Tl3Ir on amorphous HfO2 by r²SCAN (remark: a learned potential made the glass) -> work function of the parted electrode 3.537 eV, unrelaxed work of separation 0.350 J/m²
HfSiTa in I4/mmm by r²SCAN -> colour CIELAB (L*) 77, colour CIELAB (a*) -1, colour CIELAB (b*) 3, colour CIELAB (C*) 3
Sb5Ti10V in C2, neutral Ti vacancy (15-fold site), 32-atom supercell by r²SCAN -> density of states within about 0.4 eV of the Fermi level 0.958 states/eV per atom
AgPtZn6 in P-6m2 by r²SCAN -> absorption of a small sphere in water (400 to 700 nm) 19 μm²/μm³, absorption of a small sphere in water (700 to 1350 nm) 1.6 μm²/μm³
HfO4Sn in Cmmm, at T = 300 K by r²SCAN -> median free path (heat carriers) 76 nm, median speed (heat carriers) 3.5 km/s, median lifetime (heat carriers) 20 ps
CdI2-type Te2Ti by HSE -> calculated band gap with spin-orbit coupling 0.00 eV; vs expt.: band gap 0 eV (metallic, no gap)
CuLa3Sn2 in Pnma by r²SCAN -> net moment 0.32 μB/atom
PRu5Ta2 in Pbam by r²SCAN -> states at Fermi level with spin-orbit coupling 0.33 per eV per atom, cohesive energy with spin-orbit coupling 6.60 eV/atom
InAlNAs in R3m by rSCAN -> calculated band gap 0.00 eV
C7H7Cl2CuNO in P-1 by r²SCAN+rVV10 -> magnetisation 0.056 T
SrPtH4 in C2/c by DD-RSH-CAM with spin-orbit coupling -> calculated band gap 3.90 eV
IrNiW2 in Pmm2 by r²SCAN -> field gradient Vzz (Ni) 0.80 ×10²¹ V/m², field gradient's asymmetry (Ni) 0.66, quadrupole coupling size (Ni) 3.14 MHz, highest NQR line (Ni) 1.68 MHz
MgO in Fm-3m by diffusion Monte Carlo on cohesion (with LDA's fixed nodes, against r²SCAN) -> correction by diffusion Monte Carlo to the cohesive energy -0.15 eV per atom
NaHg2 in P6/mmm by r²SCAN -> absorption of a small sphere in water (400 to 700 nm) 20 μm²/μm³, absorption of a small sphere in water (700 to 1350 nm) 5.5 μm²/μm³
GaLaNi2 in Pmma by r²SCAN -> calculated band gap 0.00 eV
scandium(III) telluride (001) (Fddd) on silicon diselenide (010) (Ibam) by r²SCAN+rVV10 -> work of separation 0.21 J/m², shortest distance across 2.92 Å, interface dipole 0.56 eV